WC gives monoclinic Nb₂Ti₃C₄ (C2/m) (remark: doubtful: it includes the strain energy of another functional's geometry) an E_f of -0.87 eV/atom.

r2SCAN gives tetragonal Mn₅Nb₄Hf (P4/mmm) (remark: metallic, and in good metals electrons carry most of the heat) a B/G of 2.15, a longitudinal wave speed cL of 6.11 km s⁻¹, a shear sound velocity of 3.27 km s⁻¹, a mean sound velocity vm of 3.65 km s⁻¹, a TD of 447 K and a lower limit of lattice thermal conductivity of 1.2 W m⁻¹ K⁻¹.

r²SCAN+rVV10 gives CsHg2AuBr8 (P-1) a 5p orbital population per Cs atom (occupied states) of 6.0, a cesium 5p band centre (filled states only, valence band top at zero) of -6.89 eV, a 5d orbital population per Hg atom (occupied states) of 9.9, a mercury 5d band centre (filled states only, valence band top at zero) of -5.78 eV, a 5d orbital population per Au atom (occupied states) of 9.2 and a gold 5d band centre (filled states only, valence band top at zero) of -3.74 eV.

r²SCAN+SOC predicts that electrons as charge carriers in monoclinic SrSiN₂ (P2₁/c) has a highest power factor normalised by the relaxation time at 300 K with a Seebeck coefficient of magnitude no less than 100 microvolts per K of 3.3 ×10¹⁰ W/(m K² s).

r²SCAN+rVV10 shifted to the HSE06 gap gives CsMnP (P4/nmm) a refractive index for 589 nm light polarised normal to the c axis of 3.38 and a refractive index for 589 nm light polarised parallel to the c-axis of 3.11.

r²SCAN+rVV10 predicts that C12H14BrNO2 (P21) has an absolute value of the nuclear quadrupole coupling constant of bromine of 552 MHz and a highest pure quadrupole resonance frequency of bromine of 276 MHz.

PBEsol predicts that IrCoGe (P4/nmm) has a reflectivity at 589 nm of 51.55 %, a n at 589 nm of 3.413, a 589 nm extinction coefficient of 2.951, a n at 193 nm of 2.086 and a 193 nm extinction coefficient of 2.335.

r²SCAN+rVV10 gives a cobalt(0001) coating on carbon(111) (diamond structure) (remark: this method failed its lab check) an interface separation energy of 2.03 J/m^2, a work of adhesion (capped at twice the metal surface energy) of 2.03 J/m^2 and a contact angle θ of 102 degrees. As measured, Co on C (graphite) has a work of adhesion of 3.2 J/m² (1773 K, liquid metal, not carbon-saturated, wetting angle).

HSE06 gives tetragonal CaSr₂Br₆ (P4₂/mnm) a calculated Eg (direct) of 5.69 eV and a calculated band-gap energy (incl. SOC) of 5.67 eV.

r²SCAN+rVV10 gives monoclinic In₂Tl₃CsCl₆ (C2/m) a cell volume per atom of 29.1 Å3/atom.

WC gives trigonal AgAlS₂ (silver thioaluminate) (P3m1) (under uniaxial strain of +0.5% in the [112̄0] direction) a cell volume per atom of 18.2 Å3/atom. Experimentally, unstrained AgAlS2 (P3m1) has a volume of 18.14 Å³/atom (diffraction).

PET-OMat-S (machine-learned potential) gives monoclinic Al₅Cu₃NiIr (Cm) a cell volume per atom of 14.0 Å3/atom.

PBEsol gives CsRbLi4P2 (Pmm2) (remark: doubtful) a mean electronic dielectric constant ε∞ of 6.001 and a n∞ (orientational average) of 2.450.

r2SCAN gives the (001) surface of orthorhombic Zn₃Cs₄F₁₀ (Cmce) (terminated by half a plane of F, with Zn beneath) a γ_surf of 0.35 J/m^2.

r2SCAN gives La2RhZn3Ga4 (P-4m2) a single-crystal elastic constant C11 of 137 GPa, a single-crystal elastic constant C12 of 48.8 GPa, a single-crystal elastic constant C13 of 73.5 GPa, a single-crystal elastic constant C33 of 126 GPa, a single-crystal elastic constant C44 of 42.6 GPa and a single-crystal elastic constant C66 of 37.7 GPa.

r2SCAN gives tetragonal Pt₂SmGe₂ (P4/nmm) a reflectance at 450 nm of 39 %, a reflectance at 550 nm of 45 %, a reflectance at 633 nm of 55 % and a reflectance at 650 nm of 56 %.